Simulation summary

With PBE, we obtain for the manganese iron germanide Mn4Fe7Ge4 (P-43m) a mean atomic volume of 12.1 Å³ per atom.

With PET-OMat-S (machine-learned potential), we obtain for hcp Hf (P63/mmc) (+1% biaxial strain in the (0001) plane) a mean atomic volume of 22.7 Å³ per atom. When unstrained Hf (P63/mmc) is measured, the volume is 22.38 Å³/atom (diffraction).

With HSE06, we obtain for Cu2NiMnO6 (R3) a mean atomic volume of 9.3 Å³ per atom.

With r2SCAN, we obtain for intermetallic LaAu3In4 (P4/nmm) a mean atomic volume of 23.9 Å³ per atom.

Calculations on ordered Ge0.125Si0.875 (I-42m) with GFN1-xTB (tight binding) yield a mean atomic volume of 22.3 Å³ per atom.

With EAM (force field), we obtain for intermetallic Co3Ni4Ag (P2/m) a mean atomic volume of 11.9 Å³ per atom.

Calculations on the thulium manganese germanide TmMn2Ge (Cmcm) with r2SCAN yield a mean atomic volume of 18.2 Å³ per atom.

With PBE+D3(BJ), we obtain for fcc Ca (Fm-3m) a mean atomic volume of 40.2 Å³ per atom. In the lab, it shows a volume of 43.93 Å³/atom (298 K, diffraction).

With r2SCAN, we obtain for Ti9N (P63/mcm) a mean atomic volume of 15.9 Å³ per atom.

Calculations on MoO3 (Ama2) with r2SCAN+rVV10 yield a mean atomic volume of 12.4 Å³ per atom. In the lab, MoO3 (Pnma) shows a volume of 12.68 Å³/atom (293 K, diffraction).

With r2SCAN, we obtain for the lanthanum scandium antimonide LaScSb (I4/mmm) a mean atomic volume of 29.0 Å³ per atom.

Calculations on the barium mercury oxide BaHgO2 (R-3m) with LDA yield a mean atomic volume of 22.5 Å³ per atom. Experimentally, BaHgO2 (P6322) has a volume of 20.59 Å³/atom (diffraction).